1. HgGa4As4Se in R3m: r2SCAN with spin–orbit coupling (remark: The undoped crystal's own electrons and holes change the coefficient by 10 μV/K or more up to 10¹⁸ per cm³ at 600 K and up to 10¹⁹ at 900 K, and the second set's often at heavier doping and lower temperature too. Those values, of which some even have their sign reversed, hang on the gap, and on giving electrons and holes the same relaxation time. r2SCAN usually makes a gap too narrow. HSE06 gives these bands a gap of 0.90 eV) thermoelectric power of the undoped crystal at 300 K -621 μV/K, thermoelectric power of the undoped crystal at 600 K -351 μV/K, thermoelectric power of the undoped crystal at 900 K -248 μV/K
2. YSi in P2_1/m: rSCAN D(E) averaged from about 0.4 eV below to about 0.4 eV above E_F 0.503 states/eV per atom
3. a-Si0.74Ba0.26O0.65N0.73: r²SCAN (remark: a learned potential made the glass) static dielectric constant ε_0 10.998
4. Mg2CrIr5B2 in P4/mbm: r²SCAN Cr quadrupolar coupling magnitude 8.29 MHz, highest Cr NQR frequency 4.15 MHz, electric field gradient V_zz at B 0.27 ×10²¹ V/m², B quadrupolar coupling magnitude 0.269 MHz
5. Nb3Pt(110) grown on PbS(110): r2SCAN+rVV10 shortest interatomic distance across the interface 2.44 Å
6. FeNi(101) grown on As2Se3(010): r2SCAN+rVV10 shortest interatomic distance across the interface 2.30 Å, interfacial dipole energy -0.08 eV
7. Na(100) grown on TiIr3(100): r2SCAN+rVV10 work of separation per unit area 1.89 J m⁻², shortest interatomic distance across the interface 2.85 Å, V_CPD -2.45 eV
8. Ba4Sr3Y5Al3SiO18N2 in Pm: r²SCAN modulus of elasticity in shear 75 GPa, elastic modulus (E) 185 GPa
9. ordered ZnSe0.25S0.75 in R3m: r²SCAN (remark: signs depend on the cell's orientation) piezoelectric coefficient e15 -0.05 C/m², piezoelectric coefficient e22 0.07 C/m², piezoelectric coefficient e31 -0.04 C/m², piezoelectric coefficient e33 0.12 C/m²
10. C14 HfAl2 in P63/mmc, electrons: HSE06 with spin–orbit coupling thermoelectric power (TEP) at 900 K with doping of 1e+21 per cubic centimetre -34 μV/K
11. Mg4N2S in Cmcm: r²SCAN average Bader volume of Mg 5.4 Å^3, average Bader volume of N 21.1 Å^3, average Bader volume of S 28.9 Å^3
12. Sn6SiO8 in F-43m: SevenNet-0 (machine-learned potential) ΔH_f -1.62 eV per atom
13. Ca3Al4Si6 in P-3m1: linear response in PBEsol electron-phonon coupling constant λ 0.29
14. KPbCo2Cl8 in R-3: r²SCAN site-averaged Co spin moment (incl. induced contributions) 3.49 μ_B
15. Ti3BO in Cmcm: HSE Heyd–Scuseria–Ernzerhof (HSE06) bulk modulus B 216 GPa, modulus of rigidity from HSE06 137 GPa, Young's modulus calculated with HSE06 339 GPa
16. LiEu2(CN2)I3 in Fd-3m, temp. 300 K: r²SCAN cubic force at classical thermal amplitudes (% of harmonic) 17, % of heat-carrying phonon scattering from 4ph processes 15, percentage contribution of tunneling to thermal conductivity 32
17. amorphous GeO2-doped HfO2 (5 mol% GeO2): r2SCAN+rVV10 (remark: a learned potential made the glass) material density 9.23 g/cm^3
18. CoAu2Te5 in P-6m2: r2SCAN+rVV10 ΔH_f 0.03 eV per atom
19. C8H17NO8 in P-1: r2SCAN+rVV10 electron effective mass along [100] 3.1 m_e
20. GaAlS2Se in Cm: r2SCAN+D3(BJ)-ATM (remark: doubtful: it includes the strain energy of another functional's geometry) ΔH_f -1.00 eV per atom
21. Cu3MgFe2O8 in R-3m: r2SCAN+U ΔH_f -1.34 eV per atom
22. Au3Bi in P6_3/mmc: r²SCAN real part of the dielectric function at 633 nm -12, imaginary part of the relative permittivity at 633 nm 24
23. CaIr2Si2 in Pnma: r²SCAN bulk modulus 148 GPa
24. BaY2SnSe6 in P2_1/m: r²SCAN D_calc 5.35 g/cm^3, E_hull (compound itself excluded from the hull) 78 meV atom⁻¹, atomization energy per atom 4.54 eV per atom
25. Hf5Pd3 in P4/mmm, at the lattice parameters of Hf5Ni3: r2SCAN-L D(E) averaged from about 0.2 eV below to about 0.2 eV above E_F 0.733 states/eV per atom
26. SrCoO3 in C2/c: r2SCAN+U m*_DOS (electrons) 18 m_e, conduction-band effective DOS at 300 K 1.9e+21 cm^-3, CB1–CB2 separation within the CBM spin channel 0.00 eV, valence-band hole effective mass 4.8 m_e, density of states effective mass of holes 5.5 m_e, N_V (300 K) 3.2e+20 cm^-3
27. Hf5PtZn4 in P4/mmm: r²SCAN D(E) averaged from about 0.4 eV below to about 0.4 eV above E_F 0.523 states/eV per atom
28. Ta2TeO8 in C2/m: r²SCAN (remark: has imaginary modes; without LO-TO splitting) highest-frequency Γ mode without LO–TO splitting 967 cm-1
29. amorphous SrTiO3, interstitial Cu: HSE (remark: this method missed its lab check; a learned potential made the glass; only 2 of 6 sites gave a value) trap level σ over sites (vertical transition 0 → +1, energies from E_v) 0.17 eV, trap level σ over sites (vertical transition -1 → 0, energies from E_v) 0.26 eV
30. In2O3 in C2/m: GGA-PBEsol (remark: without LO-TO splitting) highest-frequency Γ mode without LO–TO splitting 627 cm-1 [expt.: In2O3 (cubic bixbyite, Ia-3): highest zone-centre phonon 628 cm⁻¹ (powder, 300 K, Raman scattering)]
31. fergusonite NdNbO4: r²SCAN vib. free energy (50 K) 65 meV atom⁻¹, vib. free energy (100 K) 64 meV atom⁻¹, vib. free energy (200 K) 54 meV atom⁻¹, vib. free energy (298 K) 36 meV atom⁻¹, vib. free energy (600 K) -54 meV atom⁻¹, vib. free energy (1000 K) -228 meV atom⁻¹
32. La3AuS6 in P-1, -1.2% equibiaxial strain in (001): HSE wavenumber of the lowest-lying optical phonon at the Brillouin zone centre (negative if imaginary) 36.51 cm-1